First-principles data

## Ca3Pd2Bi3 (Cmcm)
r²SCAN+rVV10 results
cell volume per atom: 25.9 Å^3/atom

## BSe (Fmm2)
PET-MAD-S 1.6+D3(BJ) (machine-learned potential) results
cell volume per atom: 16.0 Å^3/atom

## Ta4BSe5 (C2/m)
r²SCAN results
cell volume per atom: 19.6 Å^3/atom

## CaYNi2 intermetallic (P4/mmm)
PBEsol results
cell volume per atom: 19.0 Å^3/atom

## MgNi2Pt9 intermetallic (P4/mmm)
r²SCAN results
cell volume per atom: 14.6 Å^3/atom

## Rb3GdI4Br2 (C2)
r²SCAN+rVV10 results
cell volume per atom: 48.2 Å^3/atom

## LaAgAu intermetallic (P-6m2)
r²SCAN results
cell volume per atom: 24.5 Å^3/atom

## C9H13EuN4O9 (P-1)
r²SCAN+rVV10 results
cell volume per atom: 8.8 Å^3/atom

## yttrium silver gallium sulfide (YAg2GaS4) (I-4)
HSE06 results
cell volume per atom: 24.4 Å^3/atom

## B2 RuAl (Pm-3m), -0.8% biaxial strain in the (110) plane
HSE06 results
cell volume per atom: 13.0 Å^3/atom
measured: unstrained RuAl (Pm-3m): volume = 13.39 Å³/atom (diffraction)

## L12 Fe3Ga (Pm-3m)
r²SCAN results
cell volume per atom: 12.1 Å^3/atom
measured: volume = 12.45 Å³/atom (diffraction)

## AlBr2 (C2/m)
PBEsol+D4 results
remark: doubtful: it relaxed to a cell whose proportions differ from the given one's by over 8%
cell volume per atom: 30.1 Å^3/atom

## cesium calcium cadmium iodide (CsCaCdI5) (C2/c)
r²SCAN+rVV10 results
cell volume per atom: 45.6 Å^3/atom

## Nb6InSn intermetallic (Pm-3)
r²SCAN results
cell volume per atom: 18.7 Å^3/atom

## ZrTiAs (I4/mmm), at 15 GPa
rMS-RPBEl results
cell volume per atom: 16.2 Å^3/atom

## ordered SrSe0.5Te0.5 (R3m)
PBEsol+D3(BJ) results
cell volume per atom: 43.3 Å^3/atom

## matlockite-type PbBrF
r²SCAN results
cell volume per atom: 22.5 Å^3/atom
measured: volume = 22.10 Å³/atom (diffraction)

## C13H16ClN5O3PtS (P-1)
r²SCAN+rVV10 results
cell volume per atom: 10.2 Å^3/atom

## lanthanum bismuth telluride (La2BiTe) (Cmme)
PBEsol results
cell volume per atom: 34.0 Å^3/atom

## HgPb4SeTe4 (I4mm)
HSEsol results
cell volume per atom: 31.1 Å^3/atom

## AuCs3IBr (Imm2)
PET-OMat-S (machine-learned potential) results
cell volume per atom: 54.4 Å^3/atom

## TaNbGaC (P63/mmc), random alloy
r²SCAN results
cell volume per atom: 14.3 Å^3/atom

## CS14 (R-3m), pressure: 1.5 GPa
r²SCAN+D3(BJ)-ATM results
cell volume per atom: 23.4 Å^3/atom
measured: CS14 (R-3m) at ambient pressure: volume = 25.30 Å³/atom (diffraction)

## Mg4TeSe2S (P63/mmc)
r²SCAN+rVV10 results
cell volume per atom: 20.9 Å^3/atom